Simulation summary

crystal & space group & case & theory & Sommerfeld coefficient γ [mJ/(mol K²)] & measured \\
\hline
LaRhAsF & P4/nmm & - & PBEsol+DMFT & 5.284 & - \\
Ni3Cu2 & R-3m & - & PBEsol+DMFT & 62.85 & - \\
AlLaRu2Ge2 & P4mm & - & PBEsol+DMFT & 9.468 & - \\
CrB-type MoB & - & +1.2% (100) biaxial strain & PBEsol+DMFT & 2.394 & unstrained MoB (phase not stated): Sommerfeld coefficient = 2.32 mJ/(mol K²) \\
TaPd & P4/nmm & (110) facet, 4.6 Å thick film & PBEsol+DMFT & 7.046 & - \\
VPt3 & Pm-3m & - & PBEsol+DMFT & 43.76 & - \\
MgRh2Zn2 & P4/mbm & - & PBEsol+DMFT & 3.875 & - \\
TaCo2P2 & P-3m1 & - & PBEsol+DMFT & 7.070 & - \\
Hf4VSSe9 & P3m1 & - & PBEsol+DMFT & 89.04 & - \\
NbS2 & R-3m & - & PBEsol+DMFT & 5.307 & NbS2 (P63/mmc): Sommerfeld coefficient = 18.39 mJ/(mol K²) (below 10 K, from the heat capacity, on a polycrystal) \\
Ta3V & Fm-3m & (110) facet, 9.1 Å thick film & PBEsol+DMFT & 17.748 & - \\
Ti2NiAs & P21/m & (001) facet, 13.1 Å thick film & PBEsol+DMFT & 12.752 & - \\
D019 Fe3Ga & - & - & PBEsol+DMFT & 82.48 & - \\
FeAlSn & I4mm & +1.5% biaxial strain in the (001) plane & PBEsol+DMFT & 36.06 & - \\
Heusler TiCo2Al & - & uniaxially strained by +1% along [110] & PBEsol+DMFT & 18.964 & - \\
CoNi2Zn & R-3m & (11-20) surface, 5.0 Å film & PBEsol+DMFT & 99.92 & - \\
VTe3 & Cmcm & at a pressure of 1 GPa & PBEsol+DMFT & 5.784 & - \\
W2NiP3 & C2/m & (100) facet, 6.1 Å thick film & PBEsol+DMFT & 11.442 & - \\
IrCo & I41/amd & (001) facet, 3.7 Å thick film & PBEsol+DMFT & 21.22 & - \\
Ni8Sn & I4/mmm & +3% (001) biaxial strain & PBEsol+DMFT & 82.089 & - \\
Zr3Ni4Ge4 & Immm & -2.4% biaxial strain in the (001) plane & PBEsol+DMFT & 13.46 & - \\
RhNi3Cu4 & I4/mmm & at a pressure of 10 GPa & PBEsol+DMFT & 64.400 & - \\
Y2Cr2B3 & C2/m & lattice fixed to that of Y2Cr2C3 & PBEsol+DMFT & 14.763 & - \\
Co4Pd & Immm & - & PBEsol+DMFT & 86.45 & - \\
VPd2 & Immm & - & PBEsol+DMFT & 8.802 & - \\
V2Fe & C2/c & lattice fixed to that of Mn2Fe & PBEsol+DMFT & 11.754 & - \\
CaIrFeGe2 & F222 & - & PBEsol+DMFT & 26.250 & - \\
IrB & - & film, in (100) orientation,, thickness ≈ 8 Å, Rh substituted for the outermost Ir & PBEsol+DMFT & 3.008 & - \\
TiTe & Pnma & - & PBEsol+DMFT & 4.640 & - \\
Mo & Im-3m & +1.6% (110) biaxial strain & PBEsol+DMFT & 1.535 & unstrained Mo (Im-3m): Sommerfeld coefficient = 1.75 mJ/(mol K²) (enriched isotope Mo-92, ac calorimetry) \\
HfTaV2Ge2 & P4mm & - & PBEsol+DMFT & 6.564 & - \\
NiSbTe & P213 & (001) facet, 9.4 Å thick film & PBEsol+DMFT & 4.449 & - \\